First-principles data

[DD-r²SCANH] MgSiO₃ post-perovskite, Si-site Se (Se_Si), 8.33% Se: calculated largest energy gap near the Fermi level = 5.658 eV, calculated occupied-unoccupied gap = 5.658 eV; vs experiment: undoped MgSiO3 (enstatite, Pbca): band gap = 8.8 eV (300 K, normal-incidence specular reflectance)
[DFT-HSE06] Ga₂Al₅PAs₆ (#8): calculated largest energy gap near the Fermi level = 2.068 eV, calculated occupied-unoccupied gap = 2.068 eV
[DFT-HSE06] CaMg₂PAs (#156), neutral Ca vacancy (V_Ca), 45-atom cell (remark: doubtful: the moment doesn't fit the electron count, so bands are partly filled on this k-mesh): calculated largest energy gap near the Fermi level = 2.021 eV, calculated occupied-unoccupied gap = 0.000 eV, total spin moment ms of the cell = 1.25 μB, largest atomic spin magnetic moment = 0.115 μB
[M06-HF] BaLa₂ZnO₅ (#140), Ba-site Ca (Ca_Ba), 1 in 4: calculated largest energy gap near the Fermi level = 11.66 eV, calculated occupied-unoccupied gap = 11.66 eV; vs experiment: BaLa2ZnO5 (I4/mcm): optical gap = 4.7 eV (roughly, from a Tauc plot for an indirect gap, at an unstated temperature, by diffuse reflectance, on a powder)
[MN12-SX] CrAl (#227): calculated largest energy gap near the Fermi level = 0.270 eV, calculated occupied-unoccupied gap = 0.270 eV, largest atomic spin magnetic moment = 3.336 μB
[RS-DDH] Lu₂ScAlO₆ (#146), Sc-site Zr (Zr_Sc), 1 in 4: calculated largest energy gap near the Fermi level = 4.120 eV, calculated occupied-unoccupied gap = 2.363 eV, total spin moment ms of the cell = 1 μB, largest atomic spin magnetic moment = 0.161 μB
[DFT-HSE06] WMoTe₄, W-site Ta (Ta_W) in a sheet, 1 in 6: calculated largest energy gap near the Fermi level = 1.261 eV, calculated occupied-unoccupied gap = 0.000 eV
[r²SCAN+rVV10] In₄GaAl₃Sb₈ (#8): calculated largest energy gap near the Fermi level = 0.627 eV, calculated occupied-unoccupied gap = 0.627 eV
[DFT-r2SCAN] GeSiO₄ (#65), O-site S (S_O) (next to 2 Ge and 1 Si), 1 in 32: calculated largest energy gap near the Fermi level = 3.170 eV, calculated occupied-unoccupied gap = 3.170 eV
[DFT-HSE06] rutile SnO₂ (#136): calculated largest energy gap near the Fermi level = 2.845 eV, calculated occupied-unoccupied gap = 2.845 eV; vs experiment: band gap = 3.7 eV (rutile, 0 K)
[DD-r²SCANH] MnB₂GeO₆ (#148): calculated largest energy gap near the Fermi level = 6.251 eV, calculated occupied-unoccupied gap = 6.251 eV, largest atomic spin magnetic moment = 4.652 μB
[AM05] RuCd2C6N6 (P-31m), Se substituting for N, 1 in 18: calculated largest energy gap near the Fermi level = 1.867 eV, calculated occupied-unoccupied gap = 0.358 eV
[vdW-DF3-opt2] ZrNb₃O₆ (#148), Nb-site Ta (Ta_Nb), 1 in 12: calculated largest energy gap near the Fermi level = 0.957 eV, calculated occupied-unoccupied gap = 0.957 eV
[DD-r²SCANH] LiBaSb (#194), Li-site Zn (Zn_Li), 1 in 8 (remark: doubtful): calculated largest energy gap near the Fermi level = 0.888 eV, total spin moment ms of the cell = 0.500 μB, largest atomic spin magnetic moment = 0.007 μB
[r²SCAN+rVV10] Bi4Si6O17Br (Pm): calculated largest energy gap near the Fermi level = 3.494 eV, calculated occupied-unoccupied gap = 0.000 eV
[DFT-r2SCAN] Cd₃ZnSe₄ (#215), Zn-site Al (Al_Zn), 1 in 4: calculated largest energy gap near the Fermi level = 1.160 eV, calculated occupied-unoccupied gap = 0.000 eV
[DFT-PBEsol] β-HgS (#216), Hg-site Pb (Pb_Hg), 6.25% Pb: calculated largest energy gap near the Fermi level = 0.328 eV, calculated occupied-unoccupied gap = 0.328 eV; vs experiment: HgS (F-43m): optical gap = 0.54 eV (film, absorption edge from transmission and reflection)
[rev-vdW-DF2] RbMgSb (#129): calculated largest energy gap near the Fermi level = 1.069 eV, calculated occupied-unoccupied gap = 1.069 eV
[r²SCAN+D3(BJ)] SrO₂ (#63), Sr-site Ca (Ca_Sr), 1 in 12: calculated largest energy gap near the Fermi level = 3.037 eV, calculated occupied-unoccupied gap = 3.037 eV
[DFT-r2SCAN] Mg₂HfTiN₄ (#10): calculated largest energy gap near the Fermi level = 0.936 eV, calculated occupied-unoccupied gap = 0.936 eV
[DFT-PBEsol] Ag₂ZnSiTe₄ (#82): calculated largest energy gap near the Fermi level = 0.599 eV, calculated occupied-unoccupied gap = 0.599 eV
[DFT-HSE06] AgCu₂VSe₄ (#111), neutral Ag-on-vanadium antisite (Ag_V), 32-atom cell: calculated largest energy gap near the Fermi level = 0.899 eV, calculated occupied-unoccupied gap = 0.000 eV, total spin moment ms of the cell = 4 μB, largest atomic spin magnetic moment = 0.407 μB
[DFT-HSE06] Ga₂Al₃P₅ (#8): calculated largest energy gap near the Fermi level = 2.186 eV, calculated occupied-unoccupied gap = 2.186 eV
[DFT-HSE06] ScSnF₅ (#15): calculated largest energy gap near the Fermi level = 5.074 eV, calculated occupied-unoccupied gap = 5.074 eV
[DFT-HSE06] RbGeF2Cl (P21/m): calculated largest energy gap near the Fermi level = 4.700 eV, calculated occupied-unoccupied gap = 4.700 eV
[DFT-HSE06] PtTeSe₄, neutral Se vacancy (V_Se) (next to 1 Pt and 2 Te) in a sheet, 36-atom cell: calculated largest energy gap near the Fermi level = 1.174 eV, calculated occupied-unoccupied gap = 1.174 eV
[DFT-HSE06] SrHgGeSe₄ (#40): calculated largest energy gap near the Fermi level = 2.069 eV, calculated occupied-unoccupied gap = 2.069 eV; vs experiment: band gap = 2.42 eV (powder)
[HSE12s] In₆P₄AsSb (#5): calculated largest energy gap near the Fermi level = 0.898 eV, calculated occupied-unoccupied gap = 0.898 eV
[DFT (LDA)] SrBi₂O₄ (#166): calculated largest energy gap near the Fermi level = 2.335 eV, calculated occupied-unoccupied gap = 2.335 eV
[DFT-HSE06] palmierite-type Ba₃Nb₂O₈, Nb-site Y (Y_Nb), 1 in 4: calculated largest energy gap near the Fermi level = 3.759 eV, calculated occupied-unoccupied gap = 1.467 eV, total spin moment ms of the cell = 2 μB, largest atomic spin magnetic moment = 0.578 μB
[DFT-PBEsol] tetragonal zircon BiVO₄: calculated largest energy gap near the Fermi level = 2.536 eV, calculated occupied-unoccupied gap = 2.536 eV
[HISS] CsKCdPb (#40), Pb-site Ga (Ga_Pb), 1 in 8 (remark: doubtful): calculated largest energy gap near the Fermi level = 0.481 eV, calculated occupied-unoccupied gap = 0.481 eV